crystal  symmetry  system  experiment  method  remark  result
Ca2MgSb2  Cmc21  at 600 K  -  r2SCAN+rVV10  -  lattice contribution to the thermal conductivity along a within one grain of size 100 nm 0.94 W/mK; lattice thermal conductivity along the b axis within a single 100 nm grain 0.63 W/mK; lattice contribution to the thermal conductivity along c within one grain of size 100 nm 0.65 W/mK
Y5Nb2O12  C2/m  under biaxial strain of +1% in the (001) plane  -  DFT (r2SCAN)  -  atomic volume 13.6 A^3/atom
MgNiRh2B  P4/mmm  -  -  DFT (r2SCAN)  metallic, and in good metals electrons carry most of the heat  bulk modulus divided by modulus of rigidity 1.91; longitudinal acoustic velocity 6.32 km/s; shear sound velocity 3.51 km/s; average elastic wave velocity vm 3.91 km/s; θ_Debye 498 K; minimal lattice thermal conductivity (k_min) 1.4 W/mK
Sr3NiRhO6  R-3c  neutral Ni vacancy (VNi), Ni-rich  -  r2SCAN+U  -  E_form 2.08 eV
MgInBi  Pnma  -  -  r2SCAN+rVV10  -  single-crystal elastic constant C11 39.6 GPa; single-crystal elastic constant C12 41.0 GPa; single-crystal elastic constant C13 30.7 GPa; single-crystal elastic constant C22 48.5 GPa; single-crystal elastic constant C23 34.6 GPa; single-crystal elastic constant C33 46.7 GPa
Ba4RuIr2O10  Cmc21  -  -  hybrid DFT (HSE06)  -  computed bandgap energy 1.35 eV
BaCoP  P4/nmm  -  -  r2SCAN+rVV10  -  net spin moment 0.00 Bohr magnetons per atom
CaVO2  C2/m  -  -  hybrid DFT (HSE06)  -  highest spin moment of any atom 2.529 μ_B
TiNiCuZn  F-43m  -  -  DFT (r2SCAN)  metallic, and in good metals electrons carry most of the heat  electronic contribution to the thermal conductivity at 300 K (Wiedemann–Franz law) 16 W/mK; bulk modulus divided by modulus of rigidity 2.89; longitudinal acoustic velocity 5.54 km/s; shear sound velocity 2.69 km/s; average elastic wave velocity vm 3.03 km/s; θ_Debye 387 K; minimal lattice thermal conductivity (k_min) 1.1 W/mK
TiAl3-type TaPt3  -  -  -  DFT-PBEsol  -  lowest optical-branch frequency at the BZ center (negative for an imaginary mode) 117.4 cm^-1
bismuth copper oxysulfide  P4/nmm  -  band gap = 1.1 eV (tetragonal ZrCuSiAs type, powder, 300 K, UV-Vis diffuse reflectance), band gap = 1.07 eV (powder, infrared diffuse reflectance)  hybrid DFT (HSE06)  -  computed direct gap Eg^dir 1.55 eV; computed SOC-corrected band gap 0.97 eV; computed lowest direct bandgap including spin-orbit interaction 1.07 eV
Ba4Ga3Si20 clathrate  -  -  -  DFT (r2SCAN)  -  number of 3p electrons per silicon atom in filled states 3.0; EF-referenced center of mass of the occupied Si 3p partial DOS -4.50 eV
Bi2AlO4F  C2/m  -  -  DFT-PBEsol  -  bulk modulus K 62 GPa
ScTi2N  Cmmm  -  -  DFT (r2SCAN)  -  resistivity–mean free path product along the worst axis 13.6 ×10⁻¹⁶ Ω m²
Ba8PdAu2  C2/m  -  -  DFT (r2SCAN)  -  single-crystal elastic constant C46 1.2 GPa
strontium magnesium tetrafluoride  Cmc21  -  -  GW (G0W0 from r2SCAN)  -  computed bandgap energy 11.68 eV
Rb2CuBr3  Pnma  -  -  r2SCAN+rVV10  -  electron effective mass m* 0.36 m_e
zirconium disulphide  R-3m  (0001) in-plane biaxial strain of +3%, no out-of-plane cell relaxation  -  r2SCAN+D3(BJ)  -  strain energy 20.31 meV per atom; average in-plane stress (tensile positive) 4.487 GPa
indium gallium zinc oxide  P2/m  vacancy–Sn complex (VIn–SnIn), alloy with ordered site occupancy  -  DFT (r2SCAN)  the host may rearrange around Sn_In–v_In(+1)  metastable (0/+) level relative to the valence band maximum -0.23 eV
Cu2ScAlO4  P-3m1  -  -  DFT (r2SCAN)  -  E_hull 83 meV per atom; cohesive energy Ec 5.71 eV atom⁻¹; mass per unit volume 4.83 g/cc
SrPt6P2  Pa-3  -  -  DFT (r2SCAN)  -  Re εr at 633 nm wavelength -1.4; imaginary part of the dielectric function at 633 nm 19
GdRu3B2  P6/mmm  -  -  DFT (r2SCAN)  -  Re εr at 633 nm wavelength -2.3; imaginary part of the dielectric function at 633 nm 15
K6FeBr8  I4/mmm  -  -  r2SCAN+U+rVV10  -  electron density-of-states effective mass 6.9 m_e; effective density of states for electrons at T = 300 K 4.6e+20 cm^-3; energy offset of the next same-spin conduction band 0.24 eV; spin splitting between the conduction band edges 0.60 eV; mh* 40 m_e; valence band DOS mass 7.0 m_e
CsCl-type LaTl  Pm-3m  -  -  DFT (r2SCAN)  -  intraband plasma frequency Ωp 3.5 eV; square root of the mean-square Fermi velocity 0.46 ×10⁶ m/s; ħω_ln 5.5 meV; Allen–Dynes root-mean-square phonon frequency ω2 7.7 meV; product λ⟨ω²⟩ of electron-phonon coupling strength and mean-square phonon energy 24 meV²; median phonon energy weighted by α²F(ω)/ω 6.0 meV
MoF3  R32  -  MoF3 (distorted ReO3 type, R-3c): ordered moment = 3 μB (for Mo)  r2SCAN+U  -  max. atomic moment 1.74 μ_B; saturation magnetisation μ_0M_s 0.00 T; min(E_non-FM) − EFM -30 meV per magnetic atom
La3MgAlTe7  P63  -  -  r2SCAN+rVV10  -  electron effective mass m* 1.30 m_e
RbTlPbF4  I4mm  -  -  r2SCAN shifted to the HSE06 gap  -  direct absorption onset at α = 1 μm⁻¹ 4.46 eV; computed energy difference ΔE (absorption onset minus band gap) 0.04 eV; direct absorption onset at α = 10 μm⁻¹ 4.49 eV; absorption coefficient at 589 nm from direct transitions 0.00 per μm; theoretical maximum power conversion efficiency of a 0.5 μm thick solar cell from direct absorption 0.0 %
Mg6Se5S  C2/m  H at an interstitial site (H_i), under the most favorable growth conditions for the defect  -  r2SCAN with HSE06 band edges  -  formation energy at the VBM for charge state +1 0.57 eV; formation energy at the VBM for charge state -1 5.03 eV
Sr3Co2RuO9  C2  -  -  r2SCAN+U  the magnetic order is undecided  net spin moment 0.00 Bohr magnetons per atom
GeSiO4  P3121  O vacancy (VO), Wyckoff 6c, x = 0.11, y = 0.7, z = 0.28, in the chemical potential limit that most favors the defect  -  r2SCAN with HSE06 band edges  further charges may be stable  formation energy at the VBM for charge state +2 -3.48 eV; formation energy at the VBM for charge state +1 -0.88 eV; formation energy at the VBM for charge state 0 1.55 eV
chromium orthoniobate  C2/m  -  -  r2SCAN+U  without LO-TO splitting  maximum zone-center phonon frequency (no LO-TO splitting) 895 cm^-1
Hg3ZnS2Te2  P3m1  under biaxial strain of +1.2% in the (0001) plane  -  DFT (r2SCAN)  -  computed bandgap energy 0.00 eV